First-principles data

Q: What does r2SCAN give for orthorhombic BaGe in #63?
A: The density of states within about 0.2 eV of the Fermi energy is 0.241 states/eV per atom.

Task: estimate the PBE result for cubic H<sub>2</sub>Sc in #225 (on the lattice of LuH2).
Answer: density of states within about 0.2 eV of the Fermi energy 0.286 states/eV per atom and mean carrier speed at the Fermi energy 4.863 10⁵ m/s

Task: estimate the r2SCAN result for tetragonal STi in #129 (on the lattice of ZrS).
Answer: density of states within about 0.2 eV of the Fermi energy 0.874 states/eV per atom, mean carrier speed at the Fermi energy 4.218 10⁵ m/s, isotropically averaged Drude plasma energy 5.453 eV, in-plane Drude plasma frequency 6.581 eV, intraband plasma frequency ω<sub>p</sub> (E ∥ c) 1.606 eV and direction-averaged resistivity scaling figure of merit (ρ<sub>0λ</sub>) 8.354 10⁻¹⁶ Ω m²

Task: estimate the PBE result for face-centered cubic Ir (at 7.5 GPa).
Answer: density of states within about 0.2 eV of the Fermi energy 0.926 states/eV per atom, mean carrier speed at the Fermi energy 7.802 10⁵ m/s, isotropically averaged Drude plasma energy 10.57 eV and direction-averaged resistivity scaling figure of merit (ρ<sub>0λ</sub>) 3.702 10⁻¹⁶ Ω m²
Measurements on Ir (Fm-3m) find a product of resistivity and mean free path of 3.8 10⁻¹⁶ Ω m² (film, 295 K, by Fuchs' model, Fuchs-Sondheimer fit of resistivity against thickness).

Q: What does PBE give for tetragonal CMoW in #119?
A: The density of states within about 0.2 eV of the Fermi energy is 0.427 states/eV per atom.

Q: What does r2SCAN give for β1-NiZn in #123?
A: The density of states within about 0.2 eV of the Fermi energy is 0.282 states/eV per atom and the mean carrier speed at the Fermi energy is 8.048 10⁵ m/s.

Q: What does PW91 give for Ni6SbS2 in I4mm?
A: The density of states within about 0.2 eV of the Fermi energy is 0.808 states/eV per atom.

Task: estimate the LAK result for cubic KS<sub>3</sub>Ta in #221.
Answer: density of states within about 0.2 eV of the Fermi energy 0.230 states/eV per atom

Q: What does PBE give for L12 PdCu3 in Pm-3m?
A: The density of states within about 0.2 eV of the Fermi energy is 0.362 states/eV per atom.

Task: estimate the PBE+D3(BJ) result for a two-dimensional (2D) nanosheet of INNb.
Answer: density of states within about 0.2 eV of the Fermi energy 0.572 states/eV per atom

Q: What does PBEsol give for cubic MgPd in #221 (on the lattice of PdIn)?
A: The density of states within about 0.2 eV of the Fermi energy is 0.432 states/eV per atom, the mean carrier speed at the Fermi energy is 6.300 10⁵ m/s, the isotropically averaged Drude plasma energy is 7.480 eV and the direction-averaged resistivity scaling figure of merit (ρ<sub>0λ</sub>) is 8.268 10⁻¹⁶ Ω m².

Task: estimate the PBEsol result for cubic NbTaW<sub>2</sub> in #216.
Answer: density of states within about 0.2 eV of the Fermi energy 0.656 states/eV per atom, mean carrier speed at the Fermi energy 7.180 10⁵ m/s, Voigt–Reuss–Hill shear modulus 79.53 GPa, E<sub>VRH</sub> 216.3 GPa, single-crystal elastic constant C11 398.6 GPa and single-crystal elastic constant C12 186.9 GPa

Q: What does LDA give for hexagonal AlNTi<sub>2</sub> in #194?
A: The density of states within about 0.2 eV of the Fermi energy is 0.465 states/eV per atom.

Task: estimate the LDA result for Au in Fm-3m.
Answer: density of states within about 0.2 eV of the Fermi energy 0.285 states/eV per atom, mean carrier speed at the Fermi energy 13.33 10⁵ m/s, isotropically averaged Drude plasma energy 8.908 eV and direction-averaged resistivity scaling figure of merit (ρ<sub>0λ</sub>) 8.377 10⁻¹⁶ Ω m²
In experiments on it, the plasma energy is 9 eV (Drude, interband term separate).

Q: What does PBEsol give for rock-salt NSc in #225 (at 6 GPa)?
A: The density of states within about 0.2 eV of the Fermi energy is 0.032 states/eV per atom.

Task: estimate the PBE result for hexagonal AuSnY in #186.
Answer: density of states within about 0.2 eV of the Fermi energy 0.146 states/eV per atom